First-principles data

Within DFT-HSE06, a defect pair of F on the O site and the O self-interstitial in beta-gallium oxide [C2/m] (remark: the host may rearrange around F_O–O_i(+1); F_O–O_i(0) has rearranged away from the named sites) is found to have a metastable (+/0) charge transition level above the VBM of 2.49 eV and a metastable donor ionization energy (+/0) of 1.70 eV. amorphous Sb20Se80 was studied in r2SCAN+rVV10, where its constant-volume specific heat (harmonic approximation, 500 K) equals 0.281 J g⁻¹ K⁻¹ and its constant-volume specific heat (harmonic approximation, 600 K) equals 0.282 J g⁻¹ K⁻¹. The (111) surface of CsCl-type MgPd [Pm-3m] (ending in half a plane of Pd over Mg) was studied in DFT-r2SCAN, where its E_vac − E_F equals 4.02 eV. YMg4 [I4/m] was studied in DFT-r2SCAN, where its reflectivity at 450 nm equals 63 %, its reflectivity at 550 nm equals 65 %, its reflectivity at 633 nm equals 62 % and its reflectivity at 650 nm equals 62 %. Within DFT-r2SCAN, Y6Co2Al [Immm] is found to have a mean Bader charge on cobalt atoms of -1.98 e and a mean Bader charge on aluminum atoms of -2.40 e. NaLi2PdCl6 [P1] was studied in DFT-HSE06, where its highest Pd on-site moment magnitude within atom-centered spheres equals 0.56 μ_B and its highest Cl on-site moment magnitude within atom-centered spheres equals 0.15 μ_B. Li4SrAs2 [R-3m] was studied in PET-OMAD-S (machine-learned potential), where its incompressibility equals 38 GPa. a film of ThRh3(100) (Pm-3m) on Cr(100) (Im-3m) was studied in r2SCAN+rVV10, where its interface separation energy equals 5.41 J m⁻², its minimum distance across the interface d_min equals 2.57 Å and its contact potential equals 0.953 eV. Within HSE06 with spin-orbit coupling, RbSc(SeO3)2 [P63mc] (on the r2SCAN structure) is found to have a calculated smallest direct gap of 5.95 eV. Experimentally, it has an optical gap of 4.9 eV (298 K, UV-vis diffuse reflectance). Within DFT-r2SCAN, a Sc2WO6(100) slab [P42/mnm] is found to have a surface energy per unit area of 1.14 J m⁻². Within DFT-r2SCAN, RhPd2Al2 [Cmmm] is found to have a real part of the relative permittivity at 633 nm of -4.5 and an absorptive part ε_2 of the complex permittivity for 633 nm light of 14. PbZnIn2O6 [R3] was studied in DFT-HSE06, where its calculated smallest direct gap equals 1.88 eV, its calculated band gap with SOC equals 1.88 eV and its calculated spin-orbit-corrected direct band-gap energy equals 1.88 eV. Within DFT-PBEsol, Rb2InBiI6 [R3] is found to have a heat of formation of -1.05 eV atom⁻¹. Within r2SCAN+D3(BJ), InSBr [P3m1] is found to have a minimum optical phonon frequency ω_min at the Γ point (imaginary modes negative) of 65.94 cm-1, a lattice thermal conductivity (κ_xx + κ_yy + κ_zz)/3 at 300 K of 1.503 W m⁻¹ K⁻¹, a lattice thermal conductivity perpendicular to the c axis at 300 K of 1.928 W m⁻¹ K⁻¹, a lattice thermal conductivity parallel to c (300 K) of 0.654 W m⁻¹ K⁻¹ and a mean phonon thermal conductivity κ_ph at 300 K, excluding phonon-isotope scattering of 1.514 W m⁻¹ K⁻¹. TiTeSe2S2 [P-1] (+3.6% biaxial strain in the (100) plane, other dimensions held) was studied in r2SCAN+D3(BJ), where its minimum optical phonon frequency ω_min at the Γ point (imaginary modes negative) equals -78.16 cm-1. A (0001) thin film of Pd3Cu (about 9 Å thick) was studied in SOGGA, where its E_vac − E_F equals 5.15 eV. Rb3At2Br [Immm] was studied in r2SCAN+rVV10, where its conduction-band effective mass equals 0.31 m_e. Within DFT-r2SCAN, Y2Pd4Ga5 [Fmmm] is found to have a minimum Pd–Ga interatomic distance of 2.51 Å, a Ga–Ga nearest-neighbor distance of 2.63 Å and a minimum Y–Pd interatomic distance of 3.05 Å. Within DFT-r2SCAN, Ti2IrAl3 [Cmmm] is found to have a D(E) averaged from about 0.2 eV below to about 0.2 eV above E_F of 0.612 states/eV per atom. Mg on the Ga site in K2LiGaF6 [Fm-3m] (in the growth that favours it most) was studied in r2SCAN with HSE06 band edges (remark: further charges may be stable), where its formation energy at the VBM for charge state -1 equals 3.00 eV. silicon (Si) [I4/mmm] was studied in PET-MAD-S 1.6 (machine-learned potential), where its isotropic shear modulus μ (Hill approximation) equals 23.70 GPa, its Young's modulus E in the Hill approximation equals 66.37 GPa, its C11 equals 166.0 GPa, its C12 equals 76.36 GPa, its C13 equals 77.43 GPa and its C33 equals 206.2 GPa. As measured, Si (Fd-3m) has a shear modulus of 68.1 GPa (isotropic-solid value) and a Young's modulus of 169 GPa (along cantilever length). Zn2Sn2Ge2P2BiAs [P1] (1 + 1 superlattice) was studied in PET-MAD-S 1.6 (machine-learned potential), where its isotropic shear modulus μ (Hill approximation) equals 25.53 GPa, its Young's modulus E in the Hill approximation equals 66.06 GPa, its Poisson's ratio (Voigt–Reuss–Hill average) equals 0.294, its speed of sound (longitudinal, polycrystalline) equals 3.783 km s⁻¹, its S-wave velocity of the polycrystalline material equals 2.044 km s⁻¹ and its elastic-constant Debye temperature T_D equals 237.6 K. Within DFT-r2SCAN, GeNb2O6 [Cc] is found to have a square root of the a-axis mean-square displacement of O at 298 K of 0.084 Å, a square root of the b-axis mean-square displacement of O at 298 K of 0.088 Å and a r.m.s. amplitude of thermal vibration of O along the c-axis at T = 298 K of 0.083 Å. Mg on the Cu site in CuGa2AsS2 [I-4m2] (in the growth that favours it most) was studied in r2SCAN with HSE06 band edges, where its formation energy at the VBM for charge state +1 equals -0.40 eV and its formation energy at the VBM for charge state 0 equals 0.75 eV.